Computed values

* monoclinic CdCl2ITl [C2/c, no. 15]: r2SCAN+rVV10 energy relative to competing phases 47 meV per atom
* cubic Ca3Cr2O12Si3 [Ia-3d, no. 230]: r2SCAN+U ρ_calc 3.84 g/cm³, energy relative to competing phases -31 meV per atom; vs expt.: density 3.85 g/cm³ (uvarovite garnet)
* bcc lithium, (001) biaxial strain, ε = -1.6%: rev-vdW-DF2 density of electronic states g(E) within roughly 0.2 eV on either side of the Fermi level 0.485 states/eV per atom, mean Fermi velocity ⟨vF⟩ 8.326 10⁵ m/s, ħω_p (directional average) 6.691 eV, basal-plane Drude plasma energy ħω_p 6.707 eV, free-carrier plasma energy in the c direction 6.657 eV, bulk resistivity × MFP, directional mean 9.470 10⁻¹⁶ Ω m²; vs expt.: unstrained Li (Im-3m): plasma energy 6.4 eV (Drude fit to optical data), plasma energy 6.4 eV (by fitting optical data)
* tetragonal TiMoS (titanium molybdenum sulfide) [P4/nmm, no. 129]: r2SCAN+D4 cell volume per atom 16.0 Å3/atom
* C2CdTi3 MAX phase: DFT (r2SCAN) total magnetic moment per atom 0.00 μB per atom
* trigonal Sr7Fe2Se10 (strontium iron selenide) [P-3m1, no. 164]: the learned potential PET-OMATPES, at its own relaxed structure and not DFT's V0 (MLIP-relaxed structure) 29.09 Å3/atom, MLIP formation energy (MLIP-relaxed structures) -1.768 eV/atom, machine-learned force field energy above the hull of competing phases at MLFF-optimised geometries 51 meV per atom
* Li2BeSiTe4 [I-4]: DFT (r2SCAN) ρ_calc 4.23 g/cm³, energy relative to competing phases -1 meV per atom, atomization energy per atom 3.20 eV/atom
* Sr2NiUO6 [P21/c]: DFT (r2SCAN) ρ_calc 6.97 g/cm³, energy relative to competing phases 19 meV per atom, atomization energy per atom 6.01 eV/atom
* CdSe [Fm-3m]: WC (remark: doubtful: it includes the strain energy of another functional's geometry) E − EZB 85.85 meV per atom
* orthorhombic TiTaH3 (titanium tantalum hydride) [Pmm2, no. 25]: DFT (r2SCAN) maximum zone-center phonon frequency without the nonanalytic correction 1574 cm^-1, lowest optical phonon frequency 196 cm^-1, frequency of H vibrating in phase with its periodic images 1297 cm^-1
* monoclinic CsAgAlF6 (cesium silver aluminum fluoride) [C2/c, no. 15]: DFT (r2SCAN) formation energy from the elements -2.89 eV/atom
* tetragonal CdGeLi2Se4 [I-4, no. 82]: HSEsol total magnetic moment per atom 0.00 μB per atom
* tetragonal Ta2RhAl5 intermetallic [P4/mmm, no. 123]: PET-OMat-S (machine-learned potential) formation energy from the elements -0.27 eV/atom
* trigonal Li3NiCu5Ge3 (lithium nickel copper germanide) [P3m1, no. 156]: DFT (r2SCAN) total magnetic moment per atom 0.00 μB per atom
* half-Heusler LuNiSb: hybrid DFT (HSE06) computed bandgap 0.34 eV
* NaSnCl3 [Pna21]: r2SCAN+rVV10 minimum optical phonon frequency at q = 0 37 cm^-1, highest zone-centre phonon wavenumber with the longitudinal-optical (LO) correction 275 cm^-1, average frequency ω_avg of the polar lattice vibrations 82 cm^-1
* cubic rubidium telluride, [001] axis strained uniaxially by -1%: DFT (r2SCAN) computed bandgap 2.29 eV; vs expt.: unstrained Rb2Te (phase not stated): band gap 3.3 eV
* hexagonal LiGaGe (lithium gallium germanide) [P6_3mc, no. 186]: r2SCAN+rVV10 total magnetic moment per atom 0.00 μB per atom
* rock-salt ScSe [Fm-3m]: DFT (r2SCAN) cell volume per atom 20.3 Å3/atom; vs expt.: volume 20.09 Å³/atom (diffraction)
* rhombohedral AuScSe2 (gold scandium selenide) [R-3m, no. 166]: r2SCAN, of the electrons alone, at long wavelengths birefringence Δn 0.415, refraction index 2.811
* Mn4Sc3N8 [R-3m]: DFT (r2SCAN) largest local moment 2.53 Bohr magnetons, spontaneous magnetization 0.86 T, magnitude of the spin polarisation P at the Fermi energy 100 %, energy of the lowest non-ferromagnetic order relative to the ferromagnetic state 18 meV per magnetic atom
* trigonal Cr3TcRu5Ge3 (chromium technetium ruthenium germanide) [P3m1, no. 156]: DFT (PBEsol) (remark: the magnetic order is undecided) largest local moment 1.94 Bohr magnetons, spontaneous magnetization 0.00 T, magnitude of the spin polarisation P at the Fermi energy 0.0 %, energy of the lowest non-ferromagnetic order relative to the ferromagnetic state -29 meV per magnetic atom
* rhombohedral sodium bismuth fluoride [R-3m, no. 166]: DFT (r2SCAN) cell volume per atom 14.9 Å3/atom
* triclinic CsTl4F5 (cesium thallium fluoride) [P-1, no. 2]: DFT (r2SCAN) cell volume per atom 24.9 Å3/atom
* tetragonal PrMg2PdSb (praseodymium magnesium palladium antimonide) [I4/mmm, no. 139]: DFT (r2SCAN) ρ_calc 6.09 g/cm³, N(EF) 0.338 per eV per atom
* YLuSe2F2 [R-3m], +0.8% biaxial strain in the (0001) plane: DFT (PBE) static k value 17.7
* monoclinic B2BiLuO6 [P2_1/m, no. 11]: DFT (r2SCAN) formation energy from the elements -2.58 eV/atom
* Al/Ge co-doped 4H-SiC (N_Al = 10^20.5 cm⁻³, N_Ge = 10^19.8 cm⁻³, T_growth = 2200 °C, anion share = 1): VASP (PBEsol with hybrid band edges) (remark: in holes, at the solubility limit) log₁₀(doping limit/cm⁻³) 18.09
* orthorhombic Br2IK [Pnma, no. 62]: G0W0 with spin-orbit coupling computed bandgap 3.79 eV
* hexagonal CSiZr2 [P6_3/mmc, no. 194]: DFT (r2SCAN) total magnetic moment per atom 0.00 μB per atom
* tetragonal LiAlSnS4 (lithium aluminum tin sulfide) [I-4, no. 82]: DFT (r2SCAN) formation energy from the elements -1.02 eV/atom
* zircon-type scandium arsenate: hybrid DFT (HSE06) computed bandgap 6.00 eV